DFT results

| Crystal | Symmetry | Case | Method | Remark | Result | experiment |
|---|---|---|---|---|---|---|
| Zr3Ni3Sb4 | I-43d | - | a learned potential, quasi-harmonic to first order, on a structure that the potential relaxed and DFT didn't | - | mean linear thermal expansion at 300 K by a learned potential 10.5 10⁻⁶/K; mean linear thermal expansion from 300 to 1000 K by a learned potential 10.9 10⁻⁶/K; mean Grüneisen parameter at 300 K by a learned potential 1.97; thermal pressure coefficient at 300 K by a learned potential 4.16 MPa/K; thermal expansion along a at 300 K by a learned potential 10.5 10⁻⁶/K; thermal expansion along b at 300 K by a learned potential 10.5 10⁻⁶/K | - |
| ordered PtTe0.5S0.5 | Fmmm | - | PET-OMAD-S (machine-learned potential) | - | volume 22.1 Å³/atom | - |
| AgZn2InS4 | Pc | species: H2O, start: crystal | r²SCAN+rVV10 | - | energy given off on taking up H2O 0.71 eV per molecule; mass that the first step takes up as H2O 0.0 % | - |
| B1 strontium selenide | - | +4.5% shear, axes [001] and [110] | LDA | - | computed band gap 1.78 eV | unstrained SrSe (Fm-3m): band gap 3.81 eV (single crystal, optical spectra) |
| K3NiO3 | P21/m | - | r2SCAN | - | density 2.68 g/cm³; energy above competing phases 37 meV/atom; cohesive energy 3.56 eV/atom | - |
| PtS | P42/mmc | -2.25% uniaxial strain along [001], other dimensions held | HSE06 | - | computed smallest direct gap 2.019 eV | unstrained PtS (P42/mmc): optical gap 0.8 eV (300 K, direct) |
| ceria (cerium(IV) oxide) | - | external pressure of 2.5 GPa | PBEsol | doubtful | mean electron mass 3.06 m_e | - |
| Janus SnSeS | P3m1 | - | r²SCAN+rVV10 | - | computed band gap 1.20 eV | SnSeS (alloy, P-3m1): band gap 1.59 eV (nanostructure, diffuse reflectance) |
| BaCu2GeS4 | I-42m | - | r2SCAN | - | net moment 0.00 μB/atom | - |
| Pb2S3 | Pnma | compare: mixture | PBE against the same mixture | - | energy in PBE above the mixture of its competing phases 146 meV per atom | - |
| SmMnC2 | Amm2 | - | r2SCAN | 4f moments left out | largest atomic moment 2.58 μB; magnetisation 0.54 T; size of the spin polarisation at Fermi level 10 %; lead of parallel spins over the best other order 27 meV per magnetic atom | - |
| alpha-quartz SiO2 | P3121 | (0001) surface, 12.7 Å film | PBEsol | - | mean distance to the nearest neighbour 1.611 Å; distance between the film's outermost nuclei 11.85 Å; shortest distance between two atoms 1.529 Å | - |
| SrScSn2Si2 | Amm2 | - | revTPSS | - | density of states within about 0.2 eV of the Fermi level 0.421 states/eV per atom | - |
| NaAl2H7 | Imma | - | r2SCAN | - | density 1.38 g/cm³; cohesive energy 2.60 eV/atom | - |
| Eu(OH)2Cl | P2_1/m | - | r²SCAN+rVV10 | - | density 5.14 g/cm³; energy above competing phases -47 meV/atom; cohesive energy 4.43 eV/atom | - |
| LiBiS2 | I4_1/amd | - | PBE | - | energy of formation -0.74 eV/atom | - |
| Hf2ZrGeO8 | P2/m | (001)-plane biaxial strain: -1.5% | HSE06@PBE | - | computed smallest direct gap 4.494 eV | - |
| barium indium niobate (Ba2InNbO6) | P4/mmm | (001)-plane biaxial strain: +3% | revPBE | - | computed smallest direct gap 1.313 eV | - |
| CsCuO | I4/mmm | - | r2SCAN | - | volume 24.5 Å³/atom | CsCuO (Ama2): volume 25.60 Å³/atom (diffraction) |
| hexagonal lanthanum(III) oxide | P-3m1 | (0001)-plane biaxial strain: +3% | PW91 | - | volume 17.1 Å³/atom | unstrained La2O3 (Ia-3): volume 18.62 Å³/atom (diffraction) |
| EuGdAlO4 | I4mm | - | r2SCAN | - | volume 11.9 Å³/atom | - |
| B11 TiAg | - | (001)-plane biaxial strain: +3% | PBEsol | doubtful | resistivity from phonons at 300 K (in the basal plane) 8.711 μΩ cm; resistivity from phonons at 300 K (along c) 17.90 μΩ cm; electron-phonon coupling constant λ 0.133; electrons' mean free path at 300 K 20.10 nm | - |
| Hg3Te2Br2 | I2_13 | - | r²SCAN+rVV10 | - | density 7.69 g/cm³; energy above competing phases -57 meV/atom; cohesive energy 1.87 eV/atom | density 7.59 g/cm³ (cubic, calculated from X-ray cell) |
| vanadium antimonide (VSb) | Cmcm | - | r²SCAN+rVV10 | - | largest atomic moment 2.17 μB; magnetisation 0.00 T; size of the spin polarisation at Fermi level 0.0 %; lead of parallel spins over the best other order -194 meV per magnetic atom | - |
| CaZn2P2 | P-3m1 | -1% uniaxial deformation along [0001] | HSE06@PBE | - | computed smallest direct gap 1.833 eV | - |
| BeO | F-43m | - | PBEsol, quasi-harmonic to first order | - | mean linear thermal expansion at 300 K by PBEsol 4.8 10⁻⁶/K; mean linear thermal expansion from 300 to 1000 K by PBEsol 8.2 10⁻⁶/K; mean Grüneisen parameter at 300 K by PBEsol 0.97 | BeO (P63mc): linear thermal expansion coefficient 5.5 10⁻⁶/K (polycrystal, 293 K), Grüneisen parameter 1.27 |
| NiRuAl2 | Fm-3m | - | PET-OMAD-S (machine-learned potential) | - | shear modulus (Hill average) 90.18 GPa; Young's modulus (Hill average) 232.4 GPa; highest zone-centre vibration of the computed cell 343.0 cm⁻¹; energy of mixing from RuAl and NiAl in the Pm-3m structure -25.21 meV/atom; Poisson's ratio (Hill average) 0.289; longitudinal speed of sound in a polycrystal 6.516 km/s | - |
| GaSeI | Pmn2_1 | - | a calculation of effective masses (r²SCAN on HSE06+D3's structure, without spin-orbit coupling) | - | hole mass in the lightest direction 0.30 mₑ; hole mass in the heaviest direction 6.80 mₑ; holes' distance to the next band at their edge 0.56 eV; electrons' least distance to the next band, among the states near their edge 0.38 eV; holes' least distance to the next band, among the states near their edge 0.44 eV | - |
| Ti2MoP2H2 | R-3m | - | r2SCAN | - | energy of formation -0.76 eV/atom | - |
| Ti2AgAl | P3m1 | - | PBE+rVV10L | doubtful | density of states within about 0.2 eV of the Fermi level 0.561 states/eV per atom | - |
| WHfC2 | P-6m2 | - | PBE | - | volume 11.7 Å³/atom | - |
| Hg3IBr5 | Cc | - | HSE06 | - | computed least direct gap 2.91 eV | - |